DFT results

CsCl-type VRu, uniaxially strained by +4.5% along [111] by r²SCAN => lattice constant a 3.004 Å, density 9.330 g/cm³, mean distance to the nearest neighbour 2.567 Å, shortest distance from Ru to its first shell of neighbours 2.567 Å, longest distance from Ru to its first shell of neighbours 2.703 Å, mean transverse strain -1.399 %; vs expt.: unstrained VRu (Pm-3m): a = 2.99 Å (diffraction)
hexagonal YSi2 by r²SCAN => lattice constant a 4.081 Å, lattice constant c 3.981 Å, density 4.195 g/cm³, mean distance to the nearest neighbour 2.599 Å, mean distance from Si to its 3 nearest neighbours 2.356 Å; vs expt.: a = 3.83, c = 4.14 Å (diffraction), density 4.265 g/cm³ (hexagonal, X-ray)
C5H5NTe3 (P-1, no. 2) by rVV10 => lattice constant a 4.518 Å, lattice constant b 7.248 Å, lattice constant c 13.59 Å, density 3.625 g/cm³, mean distance to the nearest neighbour 1.408 Å
AsP3 (R3, no. 146) by r²SCAN => lattice constant a 7.930 Å, lattice constant c 4.568 Å, density 3.361 g/cm³, mean distance to the nearest neighbour 2.264 Å, mean distance from As to its 3 nearest neighbours 2.374 Å